Simulation summary

| formula | symmetry | case | lab value | theory | remark | result |
|---|---|---|---|---|---|---|
| Cd3(BO3)2 | P-1 | - | Cd3(BO3)2 (Pnnm): volume 11.70 Å³/atom (290 K, diffraction) | r2SCAN | - | average volume per atom 12.2 Å^3/atom |
| La7Ga3 | #186 | - | - | r2SCAN | - | average Bader charge of La 0.79 e; average Bader charge of Ga -1.84 e |
| rutile MnF2 | #136 | - | - | PBE | the highest of several in any direction | zone-center LO phonon frequency 450 cm^-1 |
| Sr2NpTiO6 | #12 | - | - | r²SCAN+U | - | total magnetic moment per atom 0.00 μ_B/atom |
| Cr2NiPt5 | Pbam | - | - | r2SCAN | - | DOS at the Fermi level (SOC included) 0.84 per eV per atom; cohesion energy calculated with SO coupling 4.96 eV/atom |
| sulvanite Cu3NbSe4 | - | - | a = 5.655 Å (powder XRD) | LAK | - | unit-cell parameter a 5.772 Å |
| YHf4Co5 | P4/mmm | - | - | r2SCAN | - | optical reflectance for 589 nm light 47.21 % |
| NiGeTeO6 | P312 | - | - | HSE06 | - | frequency ω of the mode with the highest IR intensity at the HSE06 level 562 cm^-1; IR intensity of the strongest mode (HSE06) 1975 km/mol per formula unit; summed intensity of all IR-active modes per unit volume with the HSE06 hybrid functional 60.71 km/mol per Å³; strongest IR line intensity normalized to the sum of all IR intensities, calculated with HSE06 34 %; HSE06 maximum zone-center phonon frequency without the non-analytical term correction 735 cm^-1 |
| RbGa(SeO4)2 | #150 | - | - | r²SCAN+rVV10 | - | density 4.07 g/cm³; energy above the convex hull of competing phases 63 meV/atom; atomization energy per atom 3.89 eV/atom |
| RbInThCl6 | #163 | - | - | r²SCAN+rVV10 | - | energy offset between the first and second valence bands 0.25 eV |
| InSiTe3 | #12 | - | - | HSE06 | - | optical permittivity ε_opt 9.66; index of refraction (n) 3.11; Δn 0.704; R (below E_g) 0.263; electronic dipole polarizability 28.1 Å³ per formula unit |
| ordered Hf0.5Zr0.5O2 | #7 | point defect O_i, ordered alloy | - | HSE06 | the host may rearrange around O_i(+2) | transition level ε(0/2+) measured from the VBM 0.94 eV; transition level ε(0/2+) measured down from the CBM 4.64 eV |
| PdAl6Ge2 | #189 | - | - | r2SCAN | - | incompressibility 89 GPa |
| Y2CoMnO6 | P21/c | - | - | r²SCAN+U | - | hull distance 0.0 meV/atom; density 5.86 g/cm³ |
| Ga2B2N3As | Cm | - | - | r2SCAN | without LO-TO splitting | highest phonon wavenumber at q = 0 (without LO–TO splitting) 937 cm^-1 |
| Fm-3m AgCl(111) on P-3m1 SnSe2(0001) | - | - | - | r²SCAN+rVV10 | - | ideal work of separation 0.501 J/m2; shortest distance across the interface 2.76 Å; dipole potential step across the interface 0.568 eV |